Formula & Space group & Case & observed & Theory & Result \\
\hline
AlInO3 & R3m, No. 160 & under biaxial strain of +2.4% in the (0001) plane & - & GGA-PBEsol & elastic constant C33 295.6 GPa; elastic constant C44 103.2 GPa; energy relative to the unstrained cell 12.34 meV/atom; mean in-plane stress, positive in tension 7.491 GPa; Poisson's ratio (Hill average) 0.297; longitudinal speed of sound in a polycrystal 7.116 km/s \\
GaBPSb & P3m1 & -4.5% uniaxial strain along [0001] & - & GGA-PBEsol & elastic constant C33 283.9 GPa; elastic constant C44 45.01 GPa; energy relative to the unstrained cell 30.80 meV/atom; Poisson's ratio (Hill average) 0.248; longitudinal speed of sound in a polycrystal 6.042 km/s; transverse speed of sound in a polycrystal 3.495 km/s \\
InSc2N3 & I4/mmm, No. 139 & - & - & GGA-PBEsol & elastic constant C33 336.7 GPa; elastic constant C44 137.3 GPa; Poisson's ratio (Hill average) 0.229; longitudinal speed of sound in a polycrystal 8.014 km/s; transverse speed of sound in a polycrystal 4.751 km/s; elastic Debye temperature 690.3 K \\
ScAlN2 & P3m1 & - & - & GGA-PBEsol & elastic constant C33 172.9 GPa; elastic constant C44 74.18 GPa; Poisson's ratio (Hill average) 0.330; longitudinal speed of sound in a polycrystal 8.504 km/s; transverse speed of sound in a polycrystal 4.288 km/s; elastic Debye temperature 621.4 K \\
Zn2SrN2 & P-3m1, No. 164 & - & - & GGA-PBE & elastic constant C33 209.0 GPa; elastic constant C44 77.00 GPa; Poisson's ratio (Hill average) 0.223; longitudinal speed of sound in a polycrystal 5.930 km/s; transverse speed of sound in a polycrystal 3.542 km/s; elastic Debye temperature 486.9 K \\
InScN2 & R3m, No. 160 & - & - & GGA-PBEsol & elastic constant C33 228.2 GPa; elastic constant C44 35.12 GPa; Poisson's ratio (Hill average) 0.354; longitudinal speed of sound in a polycrystal 6.211 km/s; transverse speed of sound in a polycrystal 2.954 km/s; elastic Debye temperature 402.7 K \\
GaScN2 & P3m1, No. 156 & - & - & GGA-PBE & elastic constant C33 189.6 GPa; elastic constant C44 54.33 GPa; Poisson's ratio (Hill average) 0.329; longitudinal speed of sound in a polycrystal 7.183 km/s; transverse speed of sound in a polycrystal 3.626 km/s; elastic Debye temperature 510.3 K \\
AlBaGeH & P3m1, No. 156 & - & - & GGA-PBEsol & elastic constant C33 63.19 GPa; elastic constant C44 43.52 GPa; Poisson's ratio (Hill average) 0.189; longitudinal speed of sound in a polycrystal 4.676 km/s; transverse speed of sound in a polycrystal 2.895 km/s; elastic Debye temperature 346.2 K \\
InCuAu2 & P-6m2, No. 187 & - & - & GGA-PBEsol & elastic constant C33 155.7 GPa; elastic constant C44 26.03 GPa; Drude plasma energy (mean over directions) 6.622 eV; Drude plasma energy (in the basal plane) 6.423 eV; Drude plasma energy (along c) 7.003 eV; resistivity times mean free path, ρλ (mean over directions) 12.76 10⁻¹⁶ Ω m² \\
w-boron nitride & P63mc, No. 186 & - & longitudinal speed of sound = 16000 m/s, or 16 km/s (wurtzite, orientational average, inelastic X-ray scattering), transverse speed of sound = 11450 m/s (wurtzite, orientational average, inelastic X-ray scattering); BN (cubic, F-43m): Poisson's ratio = 0.15 & GGA-PBEsol & elastic constant C33 1052 GPa; elastic constant C44 332.8 GPa; highest zone-centre vibration of the computed cell 1144 cm⁻¹; Poisson's ratio (Hill average) 0.123; longitudinal speed of sound in a polycrystal 16.09 km/s; transverse speed of sound in a polycrystal 10.55 km/s \\
silver aluminium sulfide & P3m1, No. 156 & - & - & GGA-PBEsol & elastic constant C33 197.0 GPa; elastic constant C44 24.09 GPa; Poisson's ratio (Hill average) 0.322; longitudinal speed of sound in a polycrystal 5.415 km/s; transverse speed of sound in a polycrystal 2.775 km/s; elastic Debye temperature 353.9 K \\
AlInN2 & R3m, No. 160 & under biaxial strain of -1% in the (0001) plane & - & GGA-PBEsol & elastic constant C33 363.0 GPa; elastic constant C44 59.24 GPa; energy relative to the unstrained cell 2.953 meV/atom; mean in-plane stress, positive in tension -3.469 GPa; Poisson's ratio (Hill average) 0.310; longitudinal speed of sound in a polycrystal 6.988 km/s \\
CsO3Cl & R3m, No. 160 & - & - & GGA-PBEsol & elastic constant C33 16.71 GPa; elastic constant C44 8.45 GPa; Poisson's ratio (Hill average) 0.271; longitudinal speed of sound in a polycrystal 2.689 km/s; transverse speed of sound in a polycrystal 1.507 km/s; elastic Debye temperature 185.9 K \\
hcp magnesium & P63/mmc, No. 194 & - & C33 = 61.5 GPa (single crystal), C44 = 16.4 GPa (experimental value quoted from the AIP Handbook) & r²SCAN & elastic constant C33 76.70 GPa; elastic constant C44 22.12 GPa; Drude plasma energy (mean over directions) 7.386 eV; Drude plasma energy (in the basal plane) 7.212 eV; Drude plasma energy (along c) 7.723 eV; resistivity times mean free path, ρλ (mean over directions) 10.51 10⁻¹⁶ Ω m² \\
Al4As3Sb & P3m1, No. 156 & - & - & GGA-PBEsol & elastic constant C33 136.6 GPa; elastic constant C44 27.83 GPa; Poisson's ratio (Hill average) 0.277; Vickers hardness (empirical estimate) 5.231 GPa; longitudinal speed of sound in a polycrystal 5.390 km/s; transverse speed of sound in a polycrystal 2.996 km/s \\
B2AlP2Sb & P3m1, No. 156 & - & - & GGA-PBEsol & elastic constant C33 257.8 GPa; elastic constant C44 63.51 GPa; Poisson's ratio (Hill average) 0.223; Vickers hardness (empirical estimate) 10.98 GPa; longitudinal speed of sound in a polycrystal 7.267 km/s; transverse speed of sound in a polycrystal 4.339 km/s \\
Al2CuAg & P3m1, No. 156 & - & - & r²SCAN & elastic constant C33 200.3 GPa; elastic constant C44 34.07 GPa; Drude plasma energy (mean over directions) 6.709 eV; Drude plasma energy (in the basal plane) 6.848 eV; Drude plasma energy (along c) 6.422 eV; resistivity times mean free path, ρλ (mean over directions) 11.75 10⁻¹⁶ Ω m² \\
α-beryllium sulfate & - & - & - & GGA-PBEsol & elastic constant C33 92.32 GPa; elastic constant C44 33.98 GPa; Poisson's ratio (Hill average) 0.111; longitudinal speed of sound in a polycrystal 5.572 km/s; transverse speed of sound in a polycrystal 3.687 km/s; elastic Debye temperature 526.7 K \\
Pb3Se2Te & P-3m1, No. 164 & - & - & GGA-PBEsol & elastic constant C33 71.69 GPa; elastic constant C44 46.92 GPa; Poisson's ratio (Hill average) 0.259; longitudinal speed of sound in a polycrystal 3.264 km/s; transverse speed of sound in a polycrystal 1.862 km/s; elastic Debye temperature 198.3 K \\
AlB2N2P & I-4m2, No. 119 & under biaxial strain of -2.4% in the (001) plane & - & GGA-PBEsol & elastic constant C33 455.9 GPa; elastic constant C44 205.7 GPa; energy relative to the unstrained cell 14.51 meV/atom; mean in-plane stress, positive in tension -10.68 GPa; Poisson's ratio (Hill average) 0.216; longitudinal speed of sound in a polycrystal 11.96 km/s \\
ZnHgCd3Te5 & R3m, No. 160 & - & - & GGA-PBE & elastic constant C33 64.92 GPa; elastic constant C44 12.46 GPa \\
CuBa2O2Br & R-3m, No. 166 & - & - & GGA-PBEsol & elastic constant C33 66.97 GPa; elastic constant C44 13.96 GPa; Poisson's ratio (Hill average) 0.355; longitudinal speed of sound in a polycrystal 3.664 km/s; transverse speed of sound in a polycrystal 1.738 km/s; elastic Debye temperature 198.5 K \\
AlB2-type magnesium diboride & P6/mmm, No. 191 & - & Poisson's ratio = 0.183 (ceramic, resonant ultrasound spectroscopy), Debye temperature = 1050 K (calorimetric, specific heat) & GGA-PBEsol & elastic constant C33 276.4 GPa; elastic constant C44 76.24 GPa; Poisson's ratio (Hill average) 0.178; longitudinal speed of sound in a polycrystal 10.88 km/s; transverse speed of sound in a polycrystal 6.809 km/s; elastic Debye temperature 1055 K \\
KAsS2 & R-3m & - & - & GGA-PBEsol & elastic constant C33 90.88 GPa; elastic constant C44 32.21 GPa; Poisson's ratio (Hill average) 0.238; longitudinal speed of sound in a polycrystal 5.281 km/s; transverse speed of sound in a polycrystal 3.096 km/s; elastic Debye temperature 362.8 K \\
ZrTaNb2N4 & P4mm & - & - & GGA-PBEsol & elastic constant C33 531.4 GPa; elastic constant C44 85.72 GPa; Poisson's ratio (Hill average) 0.316; longitudinal speed of sound in a polycrystal 7.087 km/s; transverse speed of sound in a polycrystal 3.678 km/s; elastic Debye temperature 554.5 K \\
scheelite-type potassium pertechnetate & - & - & - & GGA-PBEsol & elastic constant C33 35.07 GPa; elastic constant C44 13.51 GPa; Poisson's ratio (Hill average) 0.276; longitudinal speed of sound in a polycrystal 3.390 km/s; transverse speed of sound in a polycrystal 1.885 km/s; elastic Debye temperature 244.2 K \\
PbSiGe2 & P-4m2 & - & - & LDA & elastic constant C33 92.01 GPa; elastic constant C44 40.36 GPa; Poisson's ratio (Hill average) 0.273; longitudinal speed of sound in a polycrystal 4.076 km/s; transverse speed of sound in a polycrystal 2.277 km/s; elastic Debye temperature 257.5 K \\
CdZnTe2 & P3m1 & - & - & GGA-PBEsol & elastic constant C33 86.47 GPa; elastic constant C44 14.57 GPa; Poisson's ratio (Hill average) 0.329; longitudinal speed of sound in a polycrystal 3.432 km/s; transverse speed of sound in a polycrystal 1.731 km/s; elastic Debye temperature 183.8 K \\
Cd2ZnMgTe4 & P-4m2, No. 115 & superlattice period 1 + 1 & - & GGA-PBEsol & elastic constant C33 55.15 GPa; elastic constant C44 20.34 GPa; Poisson's ratio (Hill average) 0.339; longitudinal speed of sound in a polycrystal 3.433 km/s; transverse speed of sound in a polycrystal 1.695 km/s; elastic Debye temperature 177.8 K \\
ε-zirconium dihydride & - & - & - & r²SCAN & elastic constant C33 162.8 GPa; elastic constant C44 31.24 GPa; Drude plasma energy (mean over directions) 3.728 eV; Drude plasma energy (in the basal plane) 3.696 eV; Drude plasma energy (along c) 3.791 eV; resistivity times mean free path, ρλ (mean over directions) 19.53 10⁻¹⁶ Ω m² \\
θ-CuAl2 & I4/mcm, No. 140 & - & Poisson's ratio = 0.34 (4.2 K, ultrasonic pulse-echo), Debye temperature = 402 K (single crystal, from elastic constants, pulse-echo-overlap elastic constants at 4.2 K) & GGA-PBEsol & elastic constant C33 194.8 GPa; elastic constant C44 28.70 GPa; Poisson's ratio (Hill average) 0.324; longitudinal speed of sound in a polycrystal 6.091 km/s; transverse speed of sound in a polycrystal 3.109 km/s; elastic Debye temperature 425.5 K \\
tetragonal germania & - & under biaxial strain of +1.5% in the (001) plane & unstrained GeO2 (P42/mnm): C33 = 599.4 GPa (single crystal, ultrasonics), C44 = 161.5 GPa (single crystal, ultrasonics); unstrained GeO2 (rutile, P42/mnm): longitudinal speed of sound = 8.56 km/s (293 K, Hill average of single-crystal elastic constants, ultrasonic pulse); unstrained GeO2 (tetragonal, P42/mnm): Poisson's ratio = 0.26 & GGA-PBEsol & elastic constant C33 541.0 GPa; elastic constant C44 132.3 GPa; energy relative to the unstrained cell 4.220 meV/atom; mean in-plane stress, positive in tension 4.899 GPa; Poisson's ratio (Hill average) 0.238; longitudinal speed of sound in a polycrystal 7.804 km/s \\